Y₂Ni₂Pt₅Zn [P4/mbm]; r2SCAN; net spin moment 0.07 μB per atom
indium gallium zinc oxide [P2/m], F on the O site paired with N on the O site, chemically ordered alloy; HSE06 (remark: F_O–N_O(+4) may not be converged); (+4/+3) defect level above the top of the valence band 0.19 eV; (+4/+3) defect level below the bottom of the conduction band 2.79 eV
KTP-type KSnO(PO₄), N on the O site, Wyckoff position 4a at (0.01, 0.49, 0.42), chemical potentials most favourable to the defect; r²SCAN with HSE06 band edges; defect formation energy at the valence band maximum (q = +2) 0.49 eV; defect formation energy at the valence band maximum (q = +1) 1.56 eV; defect formation energy at the valence band maximum (q = 0) 2.96 eV; defect formation energy at the valence band maximum (q = -1) 5.59 eV
ScCuSi [P6₃/mmc], -0.8% isotropic strain within the (0001) plane; r²SCAN-L; volume per atom 15.9 Å3/atom
Ca₂Sn₂Se₅ [Cmc2₁]; r²SCAN+rVV10; a-axis electron effective mass 0.16 m0; electron effective mass along c 0.21 m0; electron m* (∥ b) 0.27 m0
La2AuZn [Pmma]; r2SCAN; crystallographic density Dx 8.41 g/cm^3
cobalt monoselenide [Pmmn]; HSE06; computed Eg (direct) 0.92 eV
NaCuTe [P4/nmm]; r²SCAN with spin–orbit coupling; undoped thermopower at 600 K with ∇T along a -464 μV/K; undoped thermopower at 900 K with ∇T along a -324 μV/K; undoped thermopower at 600 K with ∇T along c -835 μV/K; undoped thermopower at 900 K with ∇T along c -612 μV/K
Na₂MgUTe₄ [P2/m]; r²SCAN+rVV10; magnetic polarization J 0.096 T; Fermi-level spin polarization 100 %
CoPd₂ [Pnma]; r2SCAN; ωp 5.24 eV; root-mean-square Fermi velocity 5.02 ×10⁵ m/s; bulk resistivity × electron mean free path 12.3 ×10⁻¹⁶ Ω m²; lowest plasma frequency ωp 5.14 eV; largest principal plasma frequency 5.29 eV; ρλ product along the best axis 10.5 ×10⁻¹⁶ Ω m²
KRh2As2 [I4/mmm]; r2SCAN; crystal elongation from the Wulff construction 1; Wulff shape flatness 2.45; surface area fraction of the dominant form on the equilibrium crystal shape 42.1 %; Wulff-shape surface energy Σγ_hkl A_hkl/ΣA_hkl 0.64 J/m²; formation energy of a 5 nm nanoparticle -0.592 eV atom⁻¹; sphericity of the Wulff shape 0.83
Hf₃Co₂Rh [Cmmm]; r2SCAN; Hf 5d PDOS at EF (states/eV/Hf atom) 0.59; Co 3d PDOS at EF (states/eV/Co atom) 0.17; Rh 4d PDOS at EF (states/eV/Rh atom) 0.28
Dy₂ZnS₄ [Pnma], Mg on the Dy site, 4a site at (0, 0, 0); r²SCAN with HSE06 band edges; number of unpaired electrons outside 4f shells in charge state +3 0.00; number of unpaired electrons outside 4f shells in charge state 0 1; number of unpaired electrons outside 4f shells in charge state -1 0.00
Sc6PdBi2 [P-62m]; r2SCAN; magnetic polarization J 0.25 T; Fermi-level spin polarization 33 %
Rb₂GdLuO₄ [P2/m]; an estimate of Ce³⁺'s light (r²SCAN+U ΔSCF and a learned potential's force constants, scaled to measurement); estimated Ce³⁺ 5d→4f emission energy 1.91 eV
LiAc2MnO6 [Fm-3m]; r2SCAN; avg. spin mag. moment per Mn (own + induced) 2 μB
Ir(111) on YF3(111) (β-YF3 structure); r²SCAN+rVV10 (remark: this method failed a lab check: a work of adhesion's change between two substrates); interfacial work of separation 0.62 J/m²; work of adhesion (lesser of the work of separation and twice the metal surface energy) 0.62 J/m²; contact angle θ 142 degrees
AgCu₃F₉ [P2₁]; r²SCAN+U; distance between the nearest copper and fluorine atoms 1.84 angstrom; distance between the nearest silver and fluorine atoms 2.13 angstrom
La₂Nb₂O₅Se₂ [I4/mmm]; r2SCAN; volume per atom 18.0 Å3/atom
amorphous Ta56Si44 oxide; r²SCAN+rVV10 (remark: a learned potential made the glass); dens. 5.160 g/cm^3; elastic modulus (E) 76.816 GPa; average number of nearest neighbors per cation 4.787; avg. bond length 1.818 angstrom; ΔEf -2.985 eV atom⁻¹
Pt₃GeBi₅, film with its surfaces parallel to the (10-10) planes, thickness t ≈ 11 Å (ordered-cell indices), Sn substitution at the outermost Bi sites; PBEsol; E_vac − EF 4.36 eV
TlCuZrS₃ [Cmcm]; r2SCAN; one-dimensional rms displacement of Tl atoms at 0 K 0.050 angstrom; one-dimensional rms displacement of Cu atoms at 0 K 0.051 angstrom; one-dimensional rms displacement of Zr atoms at 0 K 0.041 angstrom; one-dimensional rms displacement of S atoms at 0 K 0.051 angstrom
Sc₂CuGa₃ [Pmm2]; r2SCAN; average volume of scandium atoms by Bader partitioning 11.7 Å3; average volume of copper atoms by Bader partitioning 17.7 Å3; average volume of gallium atoms by Bader partitioning 20.3 Å3
Li7VN4 [P42/nmc]; r²SCAN with spin–orbit coupling; spin splitting ΔEVB 0.00 meV; valence-band linear Rashba/Dresselhaus spin-splitting coefficient 0.00 eV Å; conduction band spin-splitting energy 0.00 meV; conduction band spin splitting parameter αc 0.00 eV Å
YPb2 [Cmcm], +0.75% biaxial strain in the (100) plane; PET-MAD-S 1.6 (machine-learned potential); strain energy per atom 0.731 meV atom⁻¹; average in-plane normal stress (+ tensile, − compressive) 0.537 GPa
CuAu5 [Amm2]; r2SCAN; computed fundamental gap including spin–orbit effects 0.00 eV
calcium pentafluoroaluminate(10-4) [P2₁/c], terminated by 2 F over CaAlF, from the bulk band edges; r2SCAN; CBM depth below vacuum 0.54 eV
CrV₂C [Cmcm]; r2SCAN; density of states within about 0.4 eV of the Fermi energy 0.636 states/eV per atom
MgHgS2 [R3m]; r²SCAN with spin–orbit coupling (remark: The undoped crystal's own electrons and holes change the coefficient by 10 μV/K or more up to 10¹⁸ per cm³ at 900 K, and the second set's often at heavier doping and lower temperature too. Those values hang on the gap, and on giving electrons and holes the same relaxation time. r2SCAN usually makes a gap too narrow. HSE06 gives these bands a gap of 1.68 eV); intrinsic thermopower at 600 K with a scattering rate proportional to the density of states -903 μV/K; intrinsic thermopower at 900 K with a scattering rate proportional to the density of states -594 μV/K
Y₆Pt₁₃Ga₄ [Im-3m]; r2SCAN (remark: metallic, and in good metals electrons carry most of the heat); ratio of bulk modulus to shear modulus 2.69; compressional wave velocity 4.28 km/s; transverse sound velocity 2.13 km/s; Debye sound velocity vD 2.39 km/s; θ_Debye 269 K; κ_min 0.68 W/(m·K)
Nb4SiC2 [Cmcm]; r2SCAN; elastic stiffness constant C11 387 GPa; elastic stiffness constant C12 169 GPa; elastic stiffness constant C13 164 GPa; elastic stiffness constant C22 328 GPa; elastic stiffness constant C23 200 GPa; elastic stiffness constant C33 378 GPa
Hf2BC [Cmcm]; r2SCAN; (ρλ)_max (worst transport axis) 24.8 ×10⁻¹⁶ Ω m²